r2SCAN predicts that TiS3 in P2_1/m has a cell volume per atom of 19.4 Å³/atom. Experiment gives TiS3 (P21/m) a volume of 18.12 Å³/atom (293 K, diffraction). PET-MAD-S 1.6 (machine-learned potential) predicts that CaMgSi3 in Pmn2_1 has a cell volume per atom of 22.6 Å³/atom. LDA gives wurtzite ZnO in P6_3mc a cell volume per atom of 11.2 Å³/atom. Experiment gives it a volume of 11.90 Å³/atom (293 K, diffraction). SevenNet-l3i5 (machine-learned potential) predicts that BaSrBi2NiTe2O12 in R3 has a cell volume per atom of 13.7 Å³/atom. r2SCAN gives Sc2BiGaO in P4/mmm a cell volume per atom of 19.5 Å³/atom. MS2 gives ScMo2Al4 in I4/mmm a cell volume per atom of 16.5 Å³/atom. r2SCAN predicts that half-Heusler TiFeSb has a cell volume per atom of 18.0 Å³/atom. r2SCAN+rVV10 predicts that Sn5SbTe4 in I4/mmm has a cell volume per atom of 30.9 Å³/atom. r2SCAN gives Ba2CuFeO3S in P4/nmm (-2.4% biaxial strain in the (100) plane) a cell volume per atom of 16.2 Å³/atom. PET-OMat-S (machine-learned potential) gives Hf2SiGe in Pmn2_1 a cell volume per atom of 17.8 Å³/atom. r2SCAN predicts that Zr4TiZn5 in P4/mmm has a cell volume per atom of 17.7 Å³/atom. PET-MAD-S 1.6 (machine-learned potential) predicts that TiTaNbRu3 in P3m1 has a cell volume per atom of 15.5 Å³/atom. HSE06+D3 gives In2AsP in I-42d a cell volume per atom of 26.0 Å³/atom. PBEsol gives CuZn2BS4 in I-4 a cell volume per atom of 16.3 Å³/atom. WC gives MoV2B6 in P6/mmm a cell volume per atom of 8.1 Å³/atom. LDA gives In3AsSb2 in Imm2 a cell volume per atom of 31.6 Å³/atom.